DFT results

Compound, Space group, Theory, Result, experimental value
eta-Nb3Cr3C, -, r2SCAN meta-GGA, dω/dP of the highest-frequency phonon 3.9 cm-1/GPa; mode Grüneisen parameter γ of the highest optical phonon 1.43; minimum of −∂ln ω_i/∂ln V over modes with ω_i ≥ 50 cm-1 0.94; modulus of volume elasticity 250 GPa, -
CdGa4P4S, R3m, r2SCAN meta-GGA, dω/dP of the highest-frequency phonon 5.2 cm-1/GPa; mode Grüneisen parameter γ of the highest optical phonon 1.10; minimum of −∂ln ω_i/∂ln V over modes with ω_i ≥ 50 cm-1 -0.7; modulus of volume elasticity 81 GPa, -
CdInSbS, R3m, r²SCAN+rVV10, dω/dP of the highest-frequency phonon 6.8 cm-1/GPa; mode Grüneisen parameter γ of the highest optical phonon 1.25; minimum of −∂ln ω_i/∂ln V over modes with ω_i ≥ 50 cm-1 0.7; modulus of volume elasticity 50 GPa, -
Bi2ZnO4, "C2/m, no. 12", r²SCAN+rVV10, dω/dP of the highest-frequency phonon -1.3 cm-1/GPa; mode Grüneisen parameter γ of the highest optical phonon -0.11; minimum of −∂ln ω_i/∂ln V over modes with ω_i ≥ 50 cm-1 -0.5; modulus of volume elasticity 51 GPa, -
HfFe4Al8, "I4/mmm, no. 139", r2SCAN meta-GGA, dω/dP of the highest-frequency phonon 5.0 cm-1/GPa; mode Grüneisen parameter γ of the highest optical phonon 1.52; minimum of −∂ln ω_i/∂ln V over modes with ω_i ≥ 50 cm-1 0.82; modulus of volume elasticity 131 GPa, -
LaNiSi2, "Cmcm, no. 63", r2SCAN meta-GGA, dω/dP of the highest-frequency phonon 6.3 cm-1/GPa; mode Grüneisen parameter γ of the highest optical phonon 1.99; minimum of −∂ln ω_i/∂ln V over modes with ω_i ≥ 50 cm-1 1.1; modulus of volume elasticity 114 GPa, -
NH4Gd(C2O4)2·H2O, P2/c, r²SCAN+rVV10, dω/dP of the highest-frequency phonon -36.1 cm-1/GPa; mode Grüneisen parameter γ of the highest optical phonon -0.30; modulus of volume elasticity 29 GPa, -
rock-salt AgF, -, r2SCAN meta-GGA, dω/dP of the highest-frequency phonon 7.9 cm-1/GPa; mode Grüneisen parameter γ of the highest optical phonon 3.06; minimum of −∂ln ω_i/∂ln V over modes with ω_i ≥ 50 cm-1 3.06; modulus of volume elasticity 75 GPa, bulk modulus 61 GPa (6-coordinated)
CoRhF6, "P-1, no. 2", r²SCAN+U, dω/dP of the highest-frequency phonon 4.5 cm-1/GPa; mode Grüneisen parameter γ of the highest optical phonon 0.28; minimum of −∂ln ω_i/∂ln V over modes with ω_i ≥ 50 cm-1 -0.15; modulus of volume elasticity 36 GPa, -
Na2MgSiO4, "Pc, no. 7", r2SCAN meta-GGA, dω/dP of the highest-frequency phonon 6.3 cm-1/GPa; mode Grüneisen parameter γ of the highest optical phonon 0.52; minimum of −∂ln ω_i/∂ln V over modes with ω_i ≥ 50 cm-1 -0.3; modulus of volume elasticity 79 GPa, -
CuFeO(PO4), Pnma, r²SCAN+U, dω/dP of the highest-frequency phonon 4.2 cm-1/GPa; mode Grüneisen parameter γ of the highest optical phonon 0.55; minimum of −∂ln ω_i/∂ln V over modes with ω_i ≥ 50 cm-1 -6.1; modulus of volume elasticity 146 GPa, -
rutile NbO2, P42/mnm, r2SCAN meta-GGA, dω/dP of the highest-frequency phonon 6.5 cm-1/GPa; mode Grüneisen parameter γ of the highest optical phonon 2.61; minimum of −∂ln ω_i/∂ln V over modes with ω_i ≥ 50 cm-1 -10.2; modulus of volume elasticity 257 GPa, NbO2 (I41/a): bulk modulus 235 GPa
B2 YbRh, -, r2SCAN meta-GGA, dω/dP of the highest-frequency phonon 2.5 cm-1/GPa; mode Grüneisen parameter γ of the highest optical phonon 2.00; minimum of −∂ln ω_i/∂ln V over modes with ω_i ≥ 50 cm-1 2.0; modulus of volume elasticity 108 GPa, -
Cu3Au-type Zr3In, -, r2SCAN meta-GGA, dω/dP of the highest-frequency phonon 3.6 cm-1/GPa; mode Grüneisen parameter γ of the highest optical phonon 2.00; minimum of −∂ln ω_i/∂ln V over modes with ω_i ≥ 50 cm-1 1.13; modulus of volume elasticity 100 GPa, -
MnCoSb, "Fm-3m, no. 225", r2SCAN meta-GGA, dω/dP of the highest-frequency phonon 4.7 cm-1/GPa; mode Grüneisen parameter γ of the highest optical phonon 1.69; minimum of −∂ln ω_i/∂ln V over modes with ω_i ≥ 50 cm-1 0.4; modulus of volume elasticity 100 GPa, -
CrH2, "I4/mmm, no. 139", r2SCAN meta-GGA, dω/dP of the highest-frequency phonon 13.4 cm-1/GPa; mode Grüneisen parameter γ of the highest optical phonon 1.15; modulus of volume elasticity 100 GPa, -
Mg14CdZnO16, P4/mmm, r2SCAN meta-GGA, dω/dP of the highest-frequency phonon 6.6 cm-1/GPa; mode Grüneisen parameter γ of the highest optical phonon 1.68; minimum of −∂ln ω_i/∂ln V over modes with ω_i ≥ 50 cm-1 0.2; modulus of volume elasticity 166 GPa, -
LaO, "Fddd, no. 70", r²SCAN+rVV10, dω/dP of the highest-frequency phonon 7.6 cm-1/GPa; mode Grüneisen parameter γ of the highest optical phonon 0.81; minimum of −∂ln ω_i/∂ln V over modes with ω_i ≥ 50 cm-1 -0.4; modulus of volume elasticity 53 GPa, -
BiPO4, "P21/m, no. 11", r2SCAN meta-GGA, dω/dP of the highest-frequency phonon 5.0 cm-1/GPa; mode Grüneisen parameter γ of the highest optical phonon 0.26; minimum of −∂ln ω_i/∂ln V over modes with ω_i ≥ 50 cm-1 -2.16; modulus of volume elasticity 55 GPa, "BiPO4 (monazite-type monoclinic (phase II), P21/c): bulk modulus 101 GPa (300 K, high-pressure powder XRD)"
TiF3, "C2/c, no. 15", r²SCAN+U, dω/dP of the highest-frequency phonon -10.4 cm-1/GPa; mode Grüneisen parameter γ of the highest optical phonon -0.18; modulus of volume elasticity 11 GPa, -
triclinic Sr2V2O7, -, r2SCAN meta-GGA, dω/dP of the highest-frequency phonon 4.0 cm-1/GPa; mode Grüneisen parameter γ of the highest optical phonon 0.23; minimum of −∂ln ω_i/∂ln V over modes with ω_i ≥ 50 cm-1 -0.13; modulus of volume elasticity 56 GPa, -
Dy2Ti2O7, "Fd-3m, no. 227", r2SCAN meta-GGA, dω/dP of the highest-frequency phonon 4.7 cm-1/GPa; mode Grüneisen parameter γ of the highest optical phonon 1.26; minimum of −∂ln ω_i/∂ln V over modes with ω_i ≥ 50 cm-1 -0.03; modulus of volume elasticity 209 GPa, "bulk modulus 197 GPa (single crystal, resonant ultrasound spectroscopy)"
SrPtGe3, "I4mm, no. 107", r2SCAN meta-GGA, dω/dP of the highest-frequency phonon 4.2 cm-1/GPa; mode Grüneisen parameter γ of the highest optical phonon 1.65; minimum of −∂ln ω_i/∂ln V over modes with ω_i ≥ 50 cm-1 1.2; modulus of volume elasticity 89 GPa, -
K3B6O10Br, "R3m, no. 160", r2SCAN meta-GGA, dω/dP of the highest-frequency phonon 5.4 cm-1/GPa; mode Grüneisen parameter γ of the highest optical phonon 0.21; minimum of −∂ln ω_i/∂ln V over modes with ω_i ≥ 50 cm-1 0.0; modulus of volume elasticity 55 GPa, -
SrCu4Sn2, "I4/mcm, no. 140", r2SCAN meta-GGA, dω/dP of the highest-frequency phonon 4.8 cm-1/GPa; mode Grüneisen parameter γ of the highest optical phonon 1.84; minimum of −∂ln ω_i/∂ln V over modes with ω_i ≥ 50 cm-1 0.2; modulus of volume elasticity 84 GPa, -
Mg3Ni5O8, "R-3m, no. 166", r²SCAN+U, dω/dP of the highest-frequency phonon 3.5 cm-1/GPa; mode Grüneisen parameter γ of the highest optical phonon 1.20; minimum of −∂ln ω_i/∂ln V over modes with ω_i ≥ 50 cm-1 0.62; modulus of volume elasticity 191 GPa, -
3R-YCuO2, -, r2SCAN meta-GGA, dω/dP of the highest-frequency phonon 6.1 cm-1/GPa; mode Grüneisen parameter γ of the highest optical phonon 1.12; minimum of −∂ln ω_i/∂ln V over modes with ω_i ≥ 50 cm-1 0.0; modulus of volume elasticity 124 GPa, -
Ga3AlO6, "P-1, no. 2", r2SCAN meta-GGA, dω/dP of the highest-frequency phonon 4.7 cm-1/GPa; mode Grüneisen parameter γ of the highest optical phonon 1.13; minimum of −∂ln ω_i/∂ln V over modes with ω_i ≥ 50 cm-1 -0.8; modulus of volume elasticity 187 GPa, -
beta-CdP2, "P43212, no. 96", r2SCAN meta-GGA, dω/dP of the highest-frequency phonon 6.3 cm-1/GPa; mode Grüneisen parameter γ of the highest optical phonon 0.84; minimum of −∂ln ω_i/∂ln V over modes with ω_i ≥ 50 cm-1 -0.8; modulus of volume elasticity 62 GPa, -
WMoSeS3, "P3m1, no. 156", r²SCAN+rVV10, dω/dP of the highest-frequency phonon 2.6 cm-1/GPa; mode Grüneisen parameter γ of the highest optical phonon 0.23; minimum of −∂ln ω_i/∂ln V over modes with ω_i ≥ 50 cm-1 0.17; modulus of volume elasticity 41 GPa, -
hexagonal YSi2, -, r2SCAN meta-GGA, dω/dP of the highest-frequency phonon 9.2 cm-1/GPa; mode Grüneisen parameter γ of the highest optical phonon 1.99; minimum of −∂ln ω_i/∂ln V over modes with ω_i ≥ 50 cm-1 1.63; modulus of volume elasticity 90 GPa, -
Lu3Ni6Si2, "Im-3m, no. 229", r2SCAN meta-GGA, dω/dP of the highest-frequency phonon 4.6 cm-1/GPa; mode Grüneisen parameter γ of the highest optical phonon 1.72; minimum of −∂ln ω_i/∂ln V over modes with ω_i ≥ 50 cm-1 0.8; modulus of volume elasticity 139 GPa, -